Computed values

Within HSE06, DyAlO3 (Pnma) (remark: 4f levels left out) is found to have a calculated band gap of 7.5 eV.
Sr2N (R-3m) (nonmagnetic calculation) was studied in r²SCAN, where its calculated band gap equals 0.0 eV.
Within GLLB-SC, Mg3ZnTe4 (Pmm2) is found to have a calculated band gap of 3.4 eV.
When HgS (F-43m) is measured, the optical gap is 0.54 eV (film, absorption edge from transmission and reflection). Within SCAN, beta-HgS (F-43m) (+0.5% uniaxial strain along [001]) is found to have a calculated band gap of 0.0 eV.
Experiment gives HfS3 (ZrSe3 type, P21/m) an optical gap of 2.8 eV (optical absorption). HfS3 (Cmcm) was studied in GW (G0W0 from r²SCAN), where its calculated band gap equals 2.2 eV.
As measured, NaF (Fm-3m) has a band gap of 11.5 eV (approximate). Within HSE06, rock-salt NaF (Fm-3m) (geometry optimized with r2SCAN) is found to have a calculated band gap of 8.6 eV.
Within PBEsol, InGa2AlP4 (Pmm2) is found to have a calculated band gap of 1.4 eV.
C5H10N2O7P2 (P-1) was studied in HSE06, where its calculated band gap equals 6.1 eV.
Within rVV10, Pd2Se3 (R-3m) (at 1 GPa) is found to have a calculated band gap of 0.0 eV.
In the lab, ZnLiAs (F-43m) shows a band gap of 1.51 eV (300 K, optical absorption edge). Nowotny–Juza ZnLiAs was studied in HSE06, where its calculated band gap equals 1.6 eV.
Within DD-r²SCANH, CSe2 (R-3c) (at 1 GPa) is found to have a calculated band gap of 3.7 eV.
Within HSE06, ordered CdI0.5Cl1.5 (Cm) is found to have a calculated band gap of 3.4 eV.
Measurements on TaCuS3 (Pnma) find a band gap of 1.24 eV (photoluminescence). TaCuS3 (Pnma) was studied in HSE06, where its calculated band gap equals 1.1 eV.
Sn4Pd15Y (P4/mmm) was studied in r²SCAN, where its calculated band gap equals 0.0 eV.
AlGa2B2As5 (Cm) (ordering with Cm symmetry, 50% of pairs unlike) was studied in HSE06, where its calculated band gap equals 1.2 eV.
Within r²SCAN+rVV10, Ca3BN3 (P4/mmm) is found to have a calculated band gap of 0.8 eV.
Within HSE06, C14H11N2NdO11 (P-1) (remark: 4f levels left out) is found to have a calculated band gap of 3.8 eV.
In the lab, CuBr (zinc blende, F-43m) at ambient pressure shows a band gap of 3.05 eV (298 K). Within HSE06, γ-CuBr (F-43m) (at 2 GPa) is found to have a calculated band gap of 2.2 eV.
Ni3SrSb3 (R-3c) was studied in r²SCAN, where its calculated band gap equals 0.0 eV.
Within r²SCAN, VAuS2 (R-3m) is found to have a calculated band gap of 0.0 eV.
Within HSE06+D3(BJ), IrCrTe (Cmcm) (under +3.6% shear between [010] and [001]) is found to have a calculated band gap of 0.0 eV.
Within HSE06, HfCu2BaS4 (I222) (with the lattice vectors of BaCu2HfSe4) is found to have a calculated band gap of 2.6 eV.
CuRhRuNb (Pmmm) was studied in LDA (VWN), where its calculated band gap equals 0.0 eV.
Fe4Ta3Ti (P4/mmm) was studied in r²SCAN, where its calculated band gap equals 0.0 eV.
Al2Ta5W (P-4m2) was studied in r²SCAN, where its calculated band gap equals 0.0 eV.
PbCs4O4 (P2_1/c) was studied in HSE06, where its calculated band gap equals 3.3 eV.
Within DD-RSH-CAM, Y2CN2O2 (P-3m1) is found to have a calculated band gap of 6.2 eV.
Within r²SCAN0, Ga4CaO7 (C2/c) is found to have a calculated band gap of 5.7 eV.
Within HSE06, SnZnAu2Li4 (P-4m2) is found to have a calculated band gap of 0.0 eV.
Ir2Co8Fe (C2/m) was studied in HSE06, where its calculated band gap equals 0.0 eV.
In8ZnBi8Sr7Ba8O48 (P1) was studied in B3LYP, where its calculated band gap equals 1.9 eV.
PdK2F8 (C2/m) was studied in HSE06, where its calculated band gap equals 0.2 eV.